Calculated properties

According to r2SCAN meta-GGA, spinel Cu2GeO4 has a CV,m at 50 K of 19.6 J/(mol K), a CV,m at 100 K of 55.3 J/(mol K), a CV,m at 200 K of 104.3 J/(mol K), a CV,m at 298 K of 131.6 J/(mol K), a CV,m at 600 K of 161.0 J/(mol K) and a CV,m at 1000 K of 169.4 J/(mol K).
According to r2SCAN meta-GGA, Zn3BeO4 in I-42m has a CV,m at 50 K of 22.4 J/(mol K), a CV,m at 100 K of 56.8 J/(mol K), a CV,m at 200 K of 111.2 J/(mol K), a CV,m at 298 K of 145.6 J/(mol K), a CV,m at 600 K of 182.4 J/(mol K) and a CV,m at 1000 K of 192.8 J/(mol K).
According to r²SCAN+rVV10, potassium tin antimonide (KSnSb) in P63mc has a CV,m at 50 K of 39.0 J/(mol K), a CV,m at 100 K of 60.9 J/(mol K), a CV,m at 200 K of 70.8 J/(mol K), a CV,m at 298 K of 72.9 J/(mol K), a CV,m at 600 K of 74.4 J/(mol K) and a CV,m at 1000 K of 74.7 J/(mol K).
According to r2SCAN meta-GGA, magnesium oxide (MgO) in P63mc has a CV,m at 50 K of 2.2 J/(mol K), a CV,m at 100 K of 9.8 J/(mol K), a CV,m at 200 K of 26.2 J/(mol K), a CV,m at 298 K of 36.0 J/(mol K), a CV,m at 600 K of 45.6 J/(mol K) and a CV,m at 1000 K of 48.2 J/(mol K). As measured, MgO (Fm-3m) has a heat capacity of 37.2 J/(mol K) (298 K, microcrystal).
According to r2SCAN meta-GGA, PbTiO3 in P2/c has a CV,m at 50 K of 28.5 J/(mol K), a CV,m at 100 K of 54.5 J/(mol K), a CV,m at 200 K of 84.0 J/(mol K), a CV,m at 298 K of 99.0 J/(mol K), a CV,m at 600 K of 116.0 J/(mol K) and a CV,m at 1000 K of 121.5 J/(mol K). Experiment gives PbTiO3 (macedonite, P4mm) a heat capacity of 104.4 J/(mol K) (298.15 K).
According to r²SCAN+U, indium molybdenum oxide (InMoO4) in P21/c has a CV,m at 50 K of 15.6 J/(mol K), a CV,m at 100 K of 45.0 J/(mol K), a CV,m at 200 K of 90.0 J/(mol K), a CV,m at 298 K of 114.0 J/(mol K), a CV,m at 600 K of 138.6 J/(mol K) and a CV,m at 1000 K of 145.2 J/(mol K).
At the r²SCAN+U level, NiIn2GeO6 in R3 shows a CV,m at 50 K of 23 J/(mol K), a CV,m at 100 K of 71 J/(mol K), a CV,m at 200 K of 148 J/(mol K), a CV,m at 298 K of 190 J/(mol K), a CV,m at 600 K of 231 J/(mol K) and a CV,m at 1000 K of 243 J/(mol K).
At the r²SCAN+rVV10 level, C2H3KS3 in P21/c shows a CV,m at 50 K of 51.3 J/(mol K), a CV,m at 100 K of 83.7 J/(mol K), a CV,m at 200 K of 113.4 J/(mol K), a CV,m at 298 K of 133.2 J/(mol K), a CV,m at 600 K of 169.2 J/(mol K) and a CV,m at 1000 K of 191.7 J/(mol K).
At the r²SCAN+U level, MnSnO3 in R3c shows a CV,m at 50 K of 12.5 J/(mol K), a CV,m at 100 K of 40.0 J/(mol K), a CV,m at 200 K of 78.5 J/(mol K), a CV,m at 298 K of 98.0 J/(mol K), a CV,m at 600 K of 116.5 J/(mol K) and a CV,m at 1000 K of 121.5 J/(mol K).
According to r2SCAN meta-GGA, Mg2InSbO6 in R3 has a CV,m at 50 K of 17 J/(mol K), a CV,m at 100 K of 60 J/(mol K), a CV,m at 200 K of 141 J/(mol K), a CV,m at 298 K of 185 J/(mol K), a CV,m at 600 K of 230 J/(mol K) and a CV,m at 1000 K of 242 J/(mol K).
According to r2SCAN meta-GGA, orthorhombic LiGaSe2 has a CV,m at 50 K of 28.8 J/(mol K), a CV,m at 100 K of 56.0 J/(mol K), a CV,m at 200 K of 82.4 J/(mol K), a CV,m at 298 K of 91.2 J/(mol K), a CV,m at 600 K of 97.6 J/(mol K) and a CV,m at 1000 K of 98.8 J/(mol K). In experiments on it, the heat capacity is 96.2 J/(mol K) (295 K, calorimetry).
According to r²SCAN+rVV10, BaMnSiSe4 in P21/m has a CV,m at 50 K of 74.2 J/(mol K), a CV,m at 100 K of 120.4 J/(mol K), a CV,m at 200 K of 152.6 J/(mol K), a CV,m at 298 K of 163.1 J/(mol K), a CV,m at 600 K of 171.5 J/(mol K) and a CV,m at 1000 K of 173.6 J/(mol K).